formula & symmetry & theory & result & experiment \\
\hline
NiScAsO6 & P312, trigonal & r²SCAN+U & magnetic moment per atom 0.0 μB per atom & - \\
MnRhPdIn & I-4m2 & r²SCAN+rVV10 & maximum on-site magnetic moment 4.09 μB; magnetisation μ0M 0.00 T; magnitude of the spin polarization at the Fermi level 0.0 %; energy change from FM to the most stable non-FM ordering -49 meV per magnetic atom & - \\
K2CdPb & Cmcm, orthorhombic & DFT-r2SCAN & crystallographic density Dx 4.26 g cm⁻³; energy relative to competing phases -36 meV atom⁻¹; E_coh 1.67 eV atom⁻¹ & - \\
CrSeBr & I41md, tetragonal & DFT-PBE & crystallographic density Dx 4.86 g cm⁻³; energy relative to competing phases 17 meV atom⁻¹; E_coh 3.35 eV atom⁻¹ & - \\
CaF2 & Fm-3m, cubic & DFT-PBE & volume 14 Å³/atom & volume = 13.59 Å³/atom (diffraction) \\
CsBiIn2O6 & P63/m, hexagonal & DFT-r2SCAN & calculated Eg^dir 2.26 eV & - \\
rock salt KH & - & DFT-PBE & volume 23 Å³/atom & volume = 23.15 Å³/atom (diffraction) \\
NaBeAs & P63/mmc & DD-r²SCANH with spin-orbit coupling & smallest vertical gap relative to the band gap Eg, both from DD-r2SCANH 0.28 eV & - \\